Simulation summary

## InScO3 [R3c]
r2SCAN results
third-law entropy at 298.15 K: 93.40 J/(mol K)

## β-Ge3N4 [P63/m]
a learned potential, quasi-harmonic to first order, at constant pressure, on a structure that the potential relaxed and DFT didn't results
heat capacity at constant pressure at 300 K by a learned potential: 113.4 J/(mol K)

## alpha-SnO [P4/nmm]
r2SCAN+rVV10 results
equilibrium volume at room temperature: 17.48 Å3/atom
ρ(300 K): 6.40 g/cm^3
static bulk modulus B0: 33 GPa
inverse compressibility at 0 K: 32 GPa
inverse compressibility at room temperature: 29 GPa
isobaric heat capacity at room temperature: 43.6 J/(mol K)
measured: volume 18.13 Å³/atom (296 K, diffraction), density 6.446 g/cm³ (tetragonal), bulk modulus 35 GPa, heat capacity 44.31 J/(mol K) (298 K)

## Nb, +5.4% shear strain between [110] and [001]
PBEsol+DMFT results
Sommerfeld coefficient γ: 4.166 mJ/(mol K²)
measured: unstrained Nb (Im-3m): Sommerfeld coefficient 7.9 mJ/(mol K²) (low-temperature calorimetry)

## L12 AuPd3
PBEsol+DMFT results
Sommerfeld coefficient γ: 16.152 mJ/(mol K²)

## Ca5Te4Se [Immm]
r2SCAN+rVV10 results
Cv (T = 50 K): 99 J/(mol K)
Cv (T = 100 K): 185 J/(mol K)
Cv (T = 200 K): 230 J/(mol K)
Cv (T = 298 K): 240 J/(mol K)
Cv (T = 600 K): 247 J/(mol K)
Cv (T = 1000 K): 249 J/(mol K)

## fibrous red phosphorus (P)
r2SCAN+rVV10 results
Cv (T = 50 K): 3.7 J/(mol K)
Cv (T = 100 K): 8.7 J/(mol K)
Cv (T = 200 K): 17.0 J/(mol K)
Cv (T = 298 K): 20.6 J/(mol K)
Cv (T = 600 K): 23.7 J/(mol K)
Cv (T = 1000 K): 24.5 J/(mol K)
measured: P (yellow, I-43m): heat capacity 5.5 cal/(mol K) (273 to 317 K)

## Y6Cu2Au [Immm]
r2SCAN results
E_hull: 45 meV per atom
E_coh: 4.29 eV per atom
Fermi-level density of states: 0.81 per eV per atom
band value of the electronic specific heat coefficient: 17.28 mJ/(mol K²)
calculated density: 6.23 g/cm^3
E_form (SOC): -0.309 eV per atom

## WGeSi [I4mm]
PET-OMAD-S (machine-learned potential) results
third-law entropy at 298.15 K: 79.38 J/(mol K)

## Ca2P2Se6 [R-3]
r2SCAN+rVV10 results
S_vib at 50 K: 48 J/(mol K)
S_vib at 100 K: 129 J/(mol K)
S_vib at 200 K: 254 J/(mol K)
S_vib at 298 K: 341 J/(mol K)
S_vib at 600 K: 506 J/(mol K)
S_vib at 1000 K: 631 J/(mol K)

## HfAuZn [P-6m2]
r2SCAN results
E_hull: 50 meV per atom
E_coh: 4.17 eV per atom
Fermi-level density of states: 0.60 per eV per atom
band value of the electronic specific heat coefficient: 4.23 mJ/(mol K²)
calculated density: 14.01 g/cm^3
E_form (SOC): -0.447 eV per atom

## VGeSi [I4mm]
PET-OMAD-S (machine-learned potential) results
lowest Γ-point phonon frequency excluding acoustic modes (imaginary reported as negative): 219.3 cm^-1
mean linear thermal expansivity at room temperature: 10.07 ppm/°C
linear thermal expansion coefficient perpendicular to the c axis at room temperature: 9.014 ppm/°C
linear expansion coefficient α∥c at room temperature: 12.19 ppm/°C
average Grüneisen parameter at room temperature: 1.730
heat capacity at room temperature under constant pressure: 67.59 J/(mol K)

## WNi3Rh [P21/m]
r2SCAN results
E_hull: 50 meV per atom
E_coh: 5.55 eV per atom
Fermi-level density of states: 0.80 per eV per atom
band value of the electronic specific heat coefficient: 9.45 mJ/(mol K²)
calculated density: 12.72 g/cm^3
E_form (SOC): -0.067 eV per atom

## La3Ag2Zn7 [R-3m]
r2SCAN results
E_hull: 54 meV per atom
E_coh: 2.62 eV per atom
Fermi-level density of states: 0.56 per eV per atom
band value of the electronic specific heat coefficient: 15.7 mJ/(mol K²)
calculated density: 7.52 g/cm^3

## BaAuIn3 [I4mm]
r2SCAN results
E_hull: 0.0 meV per atom
E_coh: 3.15 eV per atom
Fermi-level density of states: 0.39 per eV per atom
band value of the electronic specific heat coefficient: 4.55 mJ/(mol K²)
calculated density: 8.09 g/cm^3
E_form (SOC): -0.625 eV per atom

## HfNb2Se6 [P-31m]
PBEsol+DMFT results
Sommerfeld coefficient γ: 13.617 mJ/(mol K²)

## Ta2MoGe2Si4 [C2]
PBEsol+DMFT results
Sommerfeld coefficient γ: 6.120 mJ/(mol K²)

## W4Mo3 [R-3m], -2.4% biaxial strain in the (0001) plane
PBEsol+DMFT results
Sommerfeld coefficient γ: 8.295 mJ/(mol K²)

## Zr3Nb3Sn2Pb [P-62m]
PBEsol+DMFT results
Sommerfeld coefficient γ: 34.128 mJ/(mol K²)

## Ba2MgAg3 [Fmmm]
r2SCAN results
E_hull: 51 meV per atom
E_coh: 2.60 eV per atom
Fermi-level density of states: 0.69 per eV per atom
band value of the electronic specific heat coefficient: 9.78 mJ/(mol K²)
calculated density: 5.50 g/cm^3

## Sr2Zn7Al [P-4m2]
r2SCAN results
E_hull: 18 meV per atom
E_coh: 2.01 eV per atom
Fermi-level density of states: 0.45 per eV per atom
band value of the electronic specific heat coefficient: 10.6 mJ/(mol K²)
calculated density: 5.45 g/cm^3

## glassy B7Ca68P5Zr20
r2SCAN results
remark: a learned potential made the glass; the alloy has partly unmixed
vibrational entropy S_vib at room temperature: 4.67 k_B per atom
zero point energy EZP: 28.6 meV per atom

## CoNi4Cu5 [C2/m]
PBEsol+DMFT results
Sommerfeld coefficient γ: 118.8 mJ/(mol K²)

## NiPdTaTe3 [P21/m]
r2SCAN+rVV10 results
E_hull: 0.0 meV per atom
E_coh: 4.62 eV per atom
Fermi-level density of states: 0.37 per eV per atom
band value of the electronic specific heat coefficient: 5.22 mJ/(mol K²)
calculated density: 8.47 g/cm^3
E_form (SOC): -0.412 eV per atom

## Lu2CCl2 [R-3m]
r2SCAN+rVV10 results
S_vib at 50 K: 12.5 J/(mol K)
S_vib at 100 K: 45.5 J/(mol K)
S_vib at 200 K: 103.5 J/(mol K)
S_vib at 298 K: 146.0 J/(mol K)
S_vib at 600 K: 227.5 J/(mol K)
S_vib at 1000 K: 290.0 J/(mol K)

## NdZnSbO [P4/nmm]
r2SCAN results
Cv (T = 50 K): 34.4 J/(mol K)
Cv (T = 100 K): 62.0 J/(mol K)
Cv (T = 200 K): 83.6 J/(mol K)
Cv (T = 298 K): 91.2 J/(mol K)
Cv (T = 600 K): 97.6 J/(mol K)
Cv (T = 1000 K): 98.8 J/(mol K)

## Nb4Cr2Al3C3 [C2/c]
r2SCAN results
E_hull: 115 meV per atom
E_coh: 5.93 eV per atom
Fermi-level density of states: 0.34 per eV per atom
band value of the electronic specific heat coefficient: 9.7 mJ/(mol K²)
calculated density: 6.04 g/cm^3

## ZrMoO4 [C2/m]
r2SCAN+U results
S_vib at 50 K: 5.4 J/(mol K)
S_vib at 100 K: 23.4 J/(mol K)
S_vib at 200 K: 68.4 J/(mol K)
S_vib at 298 K: 109.2 J/(mol K)
S_vib at 600 K: 199.2 J/(mol K)
S_vib at 1000 K: 272.4 J/(mol K)

## BaAgAu2Si [P4/mmm]
r2SCAN results
E_hull: 133 meV per atom
E_coh: 3.67 eV per atom
Fermi-level density of states: 0.31 per eV per atom
band value of the electronic specific heat coefficient: 3.60 mJ/(mol K²)
calculated density: 9.09 g/cm^3
E_form (SOC): -0.378 eV per atom

## Mg2AgGa2Al2 [C2/m]
r2SCAN results
E_hull: 118 meV per atom
E_coh: 2.75 eV per atom
Fermi-level density of states: 0.30 per eV per atom
band value of the electronic specific heat coefficient: 4.97 mJ/(mol K²)
calculated density: 4.32 g/cm^3

## HfZr2VS8 [C222]
PBEsol+DMFT results
Sommerfeld coefficient γ: 37.33 mJ/(mol K²)

## WTiO4 [I41md], +0.8% biaxial strain in the (001) plane
PBEsol+DMFT results
Sommerfeld coefficient γ: 8.826 mJ/(mol K²)